Computed values

rhombohedral BiTlS2 (R-3m, rhombohedral) / PET-OMAD-S (machine-learned potential) / bulk modulus 43 GPa [measured: bulk modulus = 37.6 GPa]